We ran r²SCAN on the indium zirconium selenide InZr₄Se₈ (No. 166) and found that its energy of formation is -1.45 eV/atom.
We ran r²SCAN on the calcium indium oxide Ca₂In₂O₅ (No. 46) and found that its electrons per atom (filled shells, In 5s) is 0.6, its band centre from the valence band top (filled shells, In 5s) is -5.32 eV, its electrons per atom (filled shells, In 5p) is 0.8, its band centre from the valence band top (filled shells, In 5p) is -3.33 eV, its electrons per atom (filled shells, O 2p) is 5.1 and its band centre from the valence band top (filled shells, O 2p) is -2.32 eV.
We ran r2SCAN with HSE06 band edges on interstitial H in Na3BP2 (P21/c) and found that its transition level above valence band (+1/-1) is 0.98 eV and its transition level below conduction band (+1/-1) is 1.63 eV.
We ran r2SCAN+rVV10 on the 1L MoTe₂/TiC(100) interface and found that its unrelaxed work of separation is 0.595 J/m², its spacing is 3.05 Å, its work function of the contact is 4.64 eV and its change of vacuum level on adding the sheet is -0.369 eV.
When LaPd₃(100) on SrZn₂P₂(0001) is calculated with r2SCAN+rVV10 with HSE06 band edges (remark: this method failed a lab check: a barrier's change between two metals on one substrate), the electron barrier is 0.95 eV and the hole barrier is 0.49 eV.
We ran HSE on a vacancy on the Al sublattice (V_{Al}) in magnesium aluminum titanium oxide MgAl₂TiO₆ (No. 146) (site 3a at 0 0 0.71) (remark: further charges may be stable) and found that its transition level above valence band (0/-1) is 1.20 eV, its transition level below conduction band (0/-1) is 4.04 eV, its transition level above valence band (-1/-3) is 1.78 eV and its transition level below conduction band (-1/-3) is 3.46 eV.
We ran PET-OMat-S (machine-learned potential) on cubic manganese hexafluorozirconate and found that its volume is 18.0 Å³/atom.
We ran LDA on the (0 1 0) surface plane of gold cobalt sulfide AuCoS₂ (No. 13) (9.9 Å film) and found that its work function is 5.24 eV.
We ran r²SCAN on Y4InSnC2 (P-6m2) and found that its mean Bader charge (Y) is 1.72 e, its mean Bader charge (In) is -1.16 e, its mean Bader charge (Sn) is -1.12 e and its mean Bader charge (C) is -2.31 e.
When a film of Be(0001) on AgGaTe₂(110) is calculated with r2SCAN+rVV10 (remark: this method failed a lab check: work of separation), the work of separation is 0.86 J/m².
When the Nb-Mn-Pd compound NbMnPd₆ (No. 123) is calculated with r²SCAN, the unscreened plasma energy of free electrons is 3.47 eV, the least unscreened plasma energy over polarisations is 2.20 eV, the lowest plasmon is 8.70 eV, the sunlight absorbed by an opaque piece is 39 %, the daylight through a 10 nm film is 11 % and the width of hyperbolic range is 0.09 eV.
When the rubidium palladium hydride Rb₂PdH₆ (No. 225) is calculated with HSE06+BSE, the energy of the lowest bright exciton is 3.837 eV and the refractive index at 589 nm with excitons is 1.971.
When Fm-3m Co2MnAl(110) on P-43m Cu3TaS4(110) is calculated with r2SCAN+rVV10 (remark: this method failed a lab check: work of separation), the work of separation is 1.65 J/m².
When the Ti-Nb-Mo compound Ti₂Nb₅Mo₄ (No. 139) is calculated with r²SCAN, the density is 8.52 g/cm³, the energy above competing phases is 40 meV/atom, the cohesive energy is 5.89 eV/atom and the states at Fermi level is 1.24 per eV per atom.
When ZnPdP₂O₇ (0 1 0) (No. 74) is calculated with r²SCAN, the surface ionization energy is 5.75 eV.
We ran HSE06+BSE on the strontium lead fluoride SrPbF₄ (No. 166) and found that its binding energy of the lowest direct exciton is 1.238 eV, its energy of the lowest bright exciton is 5.101 eV and its refractive index at 589 nm with excitons is 1.810.
When Mn₃I₇Br (No. 156) is calculated with r2SCAN+U+rVV10, the states at the Fermi level is 0.78 per eV per atom.
We ran r2SCAN+D4 on LaLuCu2O2Se2 (P4mm) and found that its lowest optical phonon at the zone centre (negative if imaginary) is 51.39 cm⁻¹, its mean electronic relative permittivity is 7.319 and its long-wavelength refractive index (mean over directions) is 2.705.
When NaNbS6 (Cc) is calculated with r2SCAN+rVV10, the shear modulus is 15 GPa and the Young's modulus is 38 GPa.
When bismuth sulfobromide (No. 62) is calculated with r2SCAN+rVV10, the energy above hull is 16 meV/atom, the cohesive energy is 3.01 eV/atom, the density is 6.10 g/cm³ and the formation energy with spin-orbit coupling is -0.530 eV/atom. Experiment gives it a density of 6.83 g/cm³ (298 K, X-ray) and a formation enthalpy of -168 kJ/mol (at 298 K, from decomposition pressures).
When Hf₄CuC₂S (No. 187) is calculated with r²SCAN, the site moments (Cu) is 0.07 μB.
We ran r2SCAN+SOC on valence-band holes in Cu₂HgSiTeS₃ (No. 8) (remark: The undoped crystal's own electrons and holes change the coefficient by 10 μV/K or more up to 10¹⁸ per cm³ at 600 K and up to 10¹⁹ at 900 K, and the second set's often at heavier doping and lower temperature too. Those values, of which some even have their sign reversed, hang on the gap, and on giving electrons and holes the same relaxation time. r2SCAN usually makes a gap too narrow. HSE06 gives these bands a gap of 1.21 eV) and found that its Seebeck coefficient at 600 K (doping 1e+18 per cm³) is 282 μV/K, its Seebeck coefficient at 600 K (doping 1e+19 per cm³) is 496 μV/K, its Seebeck coefficient at 600 K (doping 1e+20 per cm³) is 308 μV/K and its Seebeck coefficient at 600 K (doping 1e+21 per cm³) is 134 μV/K.
We ran r²SCAN on the Rh-Pd-Zn-Sn compound RhPdZnSn (No. 119) and found that its states at the Fermi level is 0.38 per eV per atom.
When a N-on-O substitution (N_{O}) in La₂MgGeO₆ (No. 148) is calculated with r2SCAN with HSE06 band edges, the transition level below conduction band (+3/+2) is 4.77 eV, the transition level above valence band (0/-1) is 2.05 eV and the transition level below conduction band (0/-1) is 3.94 eV.